Computed values

Compound  Symmetry  Case  Method  Remark  Result  measured
MgCo2Pd9  I4/mmm  -  r2SCAN  -  average volume per atom 14.5 Å^3/atom  -
DyCl3(001) on a GaAs(100) substrate  -  -  r²SCAN+rVV10  -  ideal work of separation (W_sep) 0.174 J/m2; shortest interatomic distance across the interface 3.05 Å; interface dipole potential step ΔV -0.455 eV  -
TiAg3  P63/mmc  +2% biaxial strain parallel to (0001), zero out-of-plane strain  MACE-MPA-0 (machine-learned potential)  -  lowest zone-centre optic mode frequency (negative when imaginary) 49.52 1/cm  -
Mg2LaSi2  P4/mmm  -  r2SCAN  -  average volume per atom 21.7 Å^3/atom  -
FePd4  I4/m  -  r²SCAN+rVV10  -  crystallographic density D_x 11.16 g/cc; energy relative to competing phases 26 meV/atom; cohesive energy E_c 4.66 eV per atom; electronic DOS g(E_F) 0.81 per eV per atom  -
Tl2MnSiS4  C2/c  -  r²SCAN+rVV10 shifted to the HSE06 gap  -  refractive index for 589 nm light polarised at an angle of 4° to the a-axis 2.56; refractive index at 589 nm for light polarized at 6° to b 2.62; refractive index at 589 nm nearly normal to the ab plane 2.64  -
Ga2TeS4  I4/m  H_i center, under the most favorable growth conditions for the defect  r²SCAN+rVV10 with HSE06 band edges  further charges may be stable  ΔH_f (E_F = E_VBM + E_g/2) 1.50 eV  -
Li2Zn2AsP  Cm  [100] axis strained uniaxially by +2.4%  r2SCAN  -  lowest zone-centre optic mode frequency (negative when imaginary) 88.39 1/cm; average ε_∞ 10.72; n_∞ (orientational average) 3.274  -
Ir4Ge5(100)  P-4c2  Ge termination above Ge and 4 Ir  r2SCAN  -  E_vac − E_F 4.78 eV  -
Cr5WOs2S8  P1  -  MACE-MPA-0 (machine-learned potential)  -  compression modulus 105 GPa  -
CeErS3  P21/m  -  HSE06  4f levels left out  computed electronic band gap 1.36 eV  CeErS3 (Pnma): band gap 1.3 eV (diffuse reflectance)
Ag2RhF6  P21/c  -  r2SCAN  -  computed band gap in the semiconducting spin channel 2.67 eV  -
KFeO2 (potassium monoferrite)  Pna21  (210) facet  r²SCAN+U  -  γ_surf 0.95 J/m2  -
Cs2NpO2Br4  C2/m  -  r²SCAN+U  -  EFG tensor eigenvalue V_zz for Cs -2.71 ×10²¹ V/m²; η_Q(Cs) 0.91; size of the Cs NMR quadrupolar coupling C_Q 0.225 MHz; highest Cs NQR frequency 0.044 MHz; EFG tensor eigenvalue V_zz for O 2.03 ×10²¹ V/m²; η_Q(O) 0.15  -
GeO2  -  Ge migration by the vacancy mechanism, rutile, charge -4  RPA+ on HSE06's orbitals  not checked against measurements  activation energy for one nearest-neighbor hop (2.87 Å) 2.06 eV  -
C14H15FO3S  P-1  -  r²SCAN+rVV10  -  shortest H–O bond length 1.02 Å; shortest C–H bond length 1.08 Å; shortest C–O bond length 1.23 Å; closest C–C contact distance 1.36 Å; shortest C–F bond length 1.36 Å; shortest C–S bond length 1.75 Å  -
Pd3Bi2Sb2  C2/m  -  r2SCAN  -  ratio of absorption cross-section to particle volume for a small sphere suspended in water at wavelengths of 400 to 700 nm 17 μm²/μm³; ratio of absorption cross-section to particle volume for a small sphere suspended in water at wavelengths of 700 to 1350 nm 3.7 μm²/μm³  -
Ca2FeO2F2  I4/mmm  -  PBEsol  -  DOS near E_F (about ±0.2 eV) 0.316 states/eV per atom; spin polarisation near the Fermi level -56.73 %; max. atomic spin moment m_s 2.290 μB  -
FeCoNi2  Pmm2  -  LDA (VWN)  -  magnetic moment 1.35 μB/atom  -
LaSc2Zn6  P6/mmm  -  r2SCAN  -  on-site magnetic moment m_La 0.06 μB; on-site magnetic moment m_Sc 0.17 μB  -
Ti2V4Ga3N3  C2/c  -  r2SCAN  -  N_3d(E_F) of Ti in states/(eV·Ti atom) 0.46; N_3d(E_F) of V in states/(eV·V atom) 0.66; N_4s(E_F) of Ga in states/(eV·Ga atom) 0.016; N_4p(E_F) of Ga in states/(eV·Ga atom) 0.12; N_2p(E_F) of N in states/(eV·N atom) 0.055  -
CaMgTl2Cl6  R-3  -  LDA  -  average volume per atom 24.8 Å^3/atom  -
Fm-3m LaS(100) on Fm-3m ScN(100)  -  -  r²SCAN+rVV10  -  shortest interatomic distance across the interface 2.77 Å; interface dipole potential step ΔV -1.13 eV  -
W5As4  I4/m  -  r2SCAN  -  N_5d(E_F) of W in states/(eV·W atom) 0.50; N_4s(E_F) of As in states/(eV·As atom) 0.010; N_4p(E_F) of As in states/(eV·As atom) 0.089  -